Computed values

MnO4V [Cm] by hybrid DFT (HSE06) => largest absolute integrated magnetization in any Mn atomic sphere 3.36 μB, largest absolute integrated magnetization in any V atomic sphere 0.15 μB
Na2Ta4O11 [R-3c] by HSE06+D3 => theoretical E_gap 5.15 eV [observed: band gap = 4.3 eV (powder)]